First-principles data

PW91 predicts that ordered MoS0.5Te1.5 (space group P3m1) has a computed widest band gap in the vicinity of the Fermi level of 0.244 eV and a computed occupied-unoccupied gap of 0.244 eV.

PBEsol predicts that As on the Te site (site 1 of 7) in Be3Cd2Zn2Te7 (space group R3m) (doped with 4.76% arsenic) has a computed widest band gap in the vicinity of the Fermi level of 1.275 eV and a computed occupied-unoccupied gap of 0.000 eV.

r2SCAN+D3(BJ) predicts that Bi substituting for Te (site 2 of 3) in a sheet of Sb4Se3Te3 (16.7% Bi) has a computed widest band gap in the vicinity of the Fermi level of 0.530 eV and a computed occupied-unoccupied gap of 0.000 eV.

PBE0@PBE gives a neutral Hf interstitial in CaHfO2F2 (space group R3m) (24-atom cell) a computed widest band gap in the vicinity of the Fermi level of 4.640 eV.

HSE06@PBE predicts that C on the Si site in SiO2 (space group R32) (substituted fraction x = 1/9) has a computed widest band gap in the vicinity of the Fermi level of 7.275 eV and a computed occupied-unoccupied gap of 7.275 eV. In experiments on undoped SiO2 (phase not stated), the band gap is 9.0 eV (indirect).

PBE predicts that the neutral Hf vacancy in HfOS (space group P213) (calculated in a cell of 24 atoms) has a computed widest band gap in the vicinity of the Fermi level of 2.982 eV and a computed occupied-unoccupied gap of 0.000 eV.

r²SCAN predicts that the neutral Al vacancy (site 3 of 6) in ordered Ga0.25Al0.75As (space group Pm) (calculated in a cell of 32 atoms) (remark: doubtful: the moment doesn't fit the electron count, so bands are partly filled on this k-mesh) has a computed widest band gap in the vicinity of the Fermi level of 1.076 eV and a computed occupied-unoccupied gap of 0.000 eV. Experiment gives undoped Ga0.25Al0.75As (alloy, F-43m) a band gap of 2.0 eV (300 K, indirect, Schottky barrier photoresponse).

PBEsol predicts that Ni on the Ti site in antiferrodistortive SrTiO3 (substituted fraction x = 1/8) has a computed widest band gap in the vicinity of the Fermi level of 0.565 eV. As measured, undoped SrTiO3 (perovskite, I4/mcm) has a band gap of 3.22 eV (single crystal, 8 K, photoluminescence).

HSE06 gives the neutral Ge vacancy (site 2 of 2) in ordered Ge0.75Si0.25O2 (space group C2) (calculated in a cell of 24 atoms) (remark: doubtful) a computed widest band gap in the vicinity of the Fermi level of 2.574 eV.

PBE gives a 2D form of BaPbSn2F8 a computed widest band gap in the vicinity of the Fermi level of 4.350 eV and a computed occupied-unoccupied gap of 4.350 eV.